[r2SCAN] Sr2MnNpS6 [P21/c]: E_above_hull = 58 meV atom⁻¹, E_coh per atom = 4.63 eV atom⁻¹, Fermi-level density of states = 0.05 per eV per atom, bare electronic specific heat coefficient γ = 1.1 mJ/(mol K²), volumetric mass density = 4.70 g/cm^3, E_form (SOC) = -1.747 eV atom⁻¹
[r2SCAN] Y9Mg4Ir [P63/mmc]: E_above_hull = 0.0 meV atom⁻¹, E_coh per atom = 3.90 eV atom⁻¹, Fermi-level density of states = 0.75 per eV per atom, bare electronic specific heat coefficient γ = 24.8 mJ/(mol K²), volumetric mass density = 4.50 g/cm^3, E_form (SOC) = -0.253 eV atom⁻¹
[r2SCAN] La4MgRu2 [P1]: E_above_hull = 99 meV atom⁻¹, E_coh per atom = 4.48 eV atom⁻¹, Fermi-level density of states = 0.69 per eV per atom, bare electronic specific heat coefficient γ = 11.34 mJ/(mol K²), volumetric mass density = 6.22 g/cm^3
[PBEsol+DMFT] Mg2ZrTi [P4mm], (110) surface, 4.2 Å film: Sommerfeld coefficient γ = 12.008 mJ/(mol K²)
[PBEsol+DMFT] Hf4Nb4Mo [I4/mmm], on the lattice of Ta4Nb4Mo: Sommerfeld coefficient γ = 34.470 mJ/(mol K²)
[r2SCAN+rVV10, harmonic, at constant volume] Cs2Ca6Au2PbSb3 [P4mm], element: Cs: isochoric heat capacity at 298 K from r2SCAN harmonic lattice dynamics = 339 J/(mol K)
[r2SCAN+U] Ba2FeNbO6 (barium iron niobate) [Fm-3m]: vibrational entropy at 50 K = 14 J/(mol K), vibrational entropy at 100 K = 58 J/(mol K), vibrational entropy at 200 K = 151 J/(mol K), vibrational entropy at 298 K = 227 J/(mol K), vibrational entropy at 600 K = 383 J/(mol K), vibrational entropy at 1000 K = 506 J/(mol K)
[r2SCAN] V4MnNi15 [P4/mmm]: E_above_hull = 43 meV atom⁻¹, E_coh per atom = 4.76 eV atom⁻¹, Fermi-level density of states = 0.73 per eV per atom, bare electronic specific heat coefficient γ = 34.6 mJ/(mol K²), volumetric mass density = 8.60 g/cm^3
[r2SCAN] YMg2Zn10 [Fmmm]: E_above_hull = 95 meV atom⁻¹, E_coh per atom = 1.87 eV atom⁻¹, Fermi-level density of states = 0.22 per eV per atom, bare electronic specific heat coefficient γ = 6.8 mJ/(mol K²), volumetric mass density = 6.20 g/cm^3
[r2SCAN] YCoSi [I4/mmm]: E_coh per atom = 5.17 eV atom⁻¹, Fermi-level density of states = 0.35 per eV per atom, bare electronic specific heat coefficient γ = 2.49 mJ/(mol K²), volumetric mass density = 5.46 g/cm^3
[r2SCAN] Hf3Au [Pm-3n]: E_above_hull = 51 meV atom⁻¹, E_coh per atom = 5.92 eV atom⁻¹, Fermi-level density of states = 0.78 per eV per atom, bare electronic specific heat coefficient γ = 7.36 mJ/(mol K²), volumetric mass density = 15.11 g/cm^3, E_form (SOC) = -0.325 eV atom⁻¹
[r2SCAN] SrLa2Fe6Si6 [I4/mmm]: E_above_hull = 57 meV atom⁻¹, E_coh per atom = 4.78 eV atom⁻¹, Fermi-level density of states = 0.48 per eV per atom, bare electronic specific heat coefficient γ = 16.9 mJ/(mol K²), volumetric mass density = 5.56 g/cm^3
[r2SCAN] Ce2CoIn8 [P4/mmm]: E_above_hull = 0.0 meV atom⁻¹, E_coh per atom = 3.31 eV atom⁻¹, Fermi-level density of states = 0.51 per eV per atom, bare electronic specific heat coefficient γ = 13.3 mJ/(mol K²), volumetric mass density = 7.87 g/cm^3 [experiment: Sommerfeld coefficient = 1000 mJ/(mol K²) (a lower bound, at 2 K, by relaxation calorimetry, on a single crystal)]
[PBEsol] Ti4N [Pm-3m]: lowest zone-center optical phonon frequency (negative if imaginary) = 194.3 1/cm, α_V/3 (300 K) = 5.693 ×10⁻⁶ K⁻¹, average Grüneisen parameter at 300 K = 1.132, isobaric heat capacity C_p at T = 300 K = 108.50 J/(mol K), entropy at 298.15 K = 118.45 J/(mol K)
[r2SCAN] Ca2CuSn2 [C2/m]: E_above_hull = 3 meV atom⁻¹, E_coh per atom = 3.51 eV atom⁻¹, Fermi-level density of states = 0.31 per eV per atom, bare electronic specific heat coefficient γ = 3.65 mJ/(mol K²), volumetric mass density = 5.00 g/cm^3, E_form (SOC) = -0.599 eV atom⁻¹
[r2SCAN+rVV10] Cs2Au2SnS4 [Fddd]: vibrational entropy at 50 K = 87.3 J/(mol K), vibrational entropy at 100 K = 178.2 J/(mol K), vibrational entropy at 200 K = 299.7 J/(mol K), vibrational entropy at 298 K = 381.6 J/(mol K), vibrational entropy at 600 K = 532.8 J/(mol K), vibrational entropy at 1000 K = 646.2 J/(mol K)
[PBEsol+DMFT] TiAu5 [Cmmm]: Sommerfeld coefficient γ = 19.566 mJ/(mol K²)
[r2SCAN] Ba3Pt2In3 [Cmcm]: E_above_hull = 37 meV atom⁻¹, E_coh per atom = 3.83 eV atom⁻¹, Fermi-level density of states = 0.66 per eV per atom, bare electronic specific heat coefficient γ = 12.40 mJ/(mol K²), volumetric mass density = 7.72 g/cm^3, E_form (SOC) = -0.724 eV atom⁻¹
[r2SCAN] Mg2Zr [I4/mmm]: E_above_hull = 12 meV atom⁻¹, Fermi-level density of states = 0.35 per eV per atom, bare electronic specific heat coefficient γ = 2.46 mJ/(mol K²), volumetric mass density = 3.48 g/cm^3
[PBEsol+DMFT] NiCu [Pnma]: Sommerfeld coefficient γ = 7.312 mJ/(mol K²)
[PBEsol+DMFT] HfZrNbTe6 [P3m1], -1.6% biaxial strain in the (0001) plane: Sommerfeld coefficient γ = 12.483 mJ/(mol K²)
[r2SCAN] PdSn with 2 of 12 Pd atoms replaced by Fe (remark: it fails the test of stability): reaction volume change ΔV/V_0 (elements → compound) = -8.40 %, enthalpy of formation from the elements = -0.432 eV/atom, ΔE vs. competing phases = 0.056 eV/atom
[PBEsol+DMFT] Hf2MoSe4Te2 [P-6m2]: Sommerfeld coefficient γ = 4.608 mJ/(mol K²)
[PBEsol+DMFT] Mo3PbO8 [Immm]: Sommerfeld coefficient γ = 64.39 mJ/(mol K²)
[PBEsol+DMFT] Hf2TiTe6 [P-3m1], -2% biaxial strain in the (0001) plane: Sommerfeld coefficient γ = 8.019 mJ/(mol K²)
[r2SCAN] Ca3Ni2Al7 [R-3m]: E_above_hull = 38 meV atom⁻¹, E_coh per atom = 3.82 eV atom⁻¹, Fermi-level density of states = 0.49 per eV per atom, bare electronic specific heat coefficient γ = 13.9 mJ/(mol K²), volumetric mass density = 3.17 g/cm^3
[PBEsol+DMFT] LaNiZnGa2 [I-4m2]: Sommerfeld coefficient γ = 9.610 mJ/(mol K²)
[r2SCAN] Eu2Fe2Ge2C [C2/m]: E_above_hull = 84 meV atom⁻¹, E_coh per atom = 4.53 eV atom⁻¹, Fermi-level density of states = 0.76 per eV per atom, bare electronic specific heat coefficient γ = 12.53 mJ/(mol K²), volumetric mass density = 7.51 g/cm^3
[r2SCAN] La3AuAl3Ge2 [P-62m]: E_above_hull = 83 meV atom⁻¹, E_coh per atom = 4.49 eV atom⁻¹, Fermi-level density of states = 0.48 per eV per atom, bare electronic specific heat coefficient γ = 10.17 mJ/(mol K²), volumetric mass density = 6.66 g/cm^3, E_form (SOC) = -0.754 eV atom⁻¹
[r2SCAN+rVV10] EuThTe6 [Amm2]: E_above_hull = 0.0 meV atom⁻¹, E_coh per atom = 4.06 eV atom⁻¹, Fermi-level density of states = 0.56 per eV per atom, bare electronic specific heat coefficient γ = 10.56 mJ/(mol K²), volumetric mass density = 7.57 g/cm^3, E_form (SOC) = -1.086 eV atom⁻¹
[r2SCAN+rVV10] Ba2IrPdN [P4/mmm]: E_above_hull = 41 meV atom⁻¹, E_coh per atom = 4.87 eV atom⁻¹, Fermi-level density of states = 0.46 per eV per atom, bare electronic specific heat coefficient γ = 5.45 mJ/(mol K²), volumetric mass density = 8.00 g/cm^3, E_form (SOC) = -0.612 eV atom⁻¹
[r2SCAN] Y3Zn8Ga3 [Immm]: E_above_hull = 54 meV atom⁻¹, E_coh per atom = 2.77 eV atom⁻¹, Fermi-level density of states = 0.35 per eV per atom, bare electronic specific heat coefficient γ = 11.5 mJ/(mol K²), volumetric mass density = 6.67 g/cm^3